Calculated properties

## LaSeBr in Pnma
HSE06 results
calculated energy band gap: 3.1 eV

## CsRbO in P2/m
AFQMC on cohesion (with the RPA's size correction) results
AFQMC atomization energy per atom: 2.50 eV/atom
ratio of the correlation contribution to the total cohesive energy: 65 %

## CsClF in I4/mmm, window: 120 400
perturbation theory for the Raman spectrum (r2SCAN, on rev-vdW-DF2's modes) results
Raman efficiency of the most intense line between 120 and 400 cm⁻¹: 823.1 10⁻⁹ per cm and steradian
Raman efficiency summed over all non-longitudinal modes between 120 and 400 cm⁻¹: 1730.9 10⁻⁹ per cm and steradian
area of the strongest Raman peak at 120–400 cm⁻¹ normalized to the total area above 50 cm⁻¹ (LO phonons omitted): 47 %

## Al26Ga10N36 with the C–Si pair defect
HSE06 with charge correction, and PBE+U band edges corrected to HSE06 results
defect energy level relative to the valence band maximum: 0.7737 eV

## Eu2BrClF2 in P21/m
r²SCAN results
remark: the magnetic order is undecided
largest atom-resolved magnetic moment: 6.75 μ_B
magnetisation μ_0M: 1.29 T
energy of the lowest non-ferromagnetic order relative to the ferromagnetic state: 0.0 meV per magnetic atom

## Pb4TeSe3 in Pm-3m
PET-OMAD-S (machine-learned potential) results
θ_D from elastic constants: 171.2 K

## TiVGeC in P63mc
r²SCAN results
enthalpy of formation: -0.7 eV/atom

## L12 Zr3Al, at p = 4 GPa
EAM (force field) results
atomic volume: 21 Å³ per atom
observed: Zr3Al (Pm-3m) at ambient pressure: volume 21.18 Å³/atom (diffraction)

## HoAg2Al in Fm-3m
r²SCAN results
mass density: 8.76 g/cm³
energy above the lowest-energy combination of other phases: 13 meV atom⁻¹
DOS at E_F: 0.32 per eV per atom

## NaCaSb in P-62m
r2SCAN+rVV10 results
mass density: 3.59 g/cm³
energy above the lowest-energy combination of other phases: -43 meV atom⁻¹
E_coh per atom: 3.00 eV/atom

## Au2BiSn in P-6m2
MACE-MPA-0 (machine-learned potential) results
min. optical phonon freq. at Γ (imag. as negative): 50.12 1/cm

## chalcopyrite AgGaS2
PBE results
calculated energy band gap: 0.8 eV
observed: band gap 2.62 eV (298 K)

## ZrInN2 in P4/mmm, 1/1 SL
r²SCAN results
enthalpy of formation: -0.8 eV/atom

## Pb2ZnSe2Te in I4/mmm
PBEsol results
K_0: 52 GPa

## GaNbOCl5 in P-1
r²SCAN results
calculated minimum vertical gap between the valence and conduction bands: 1.94 eV

## NaYGeSe4 in P21
r²SCAN results
net spin moment: 0.0 μB/atom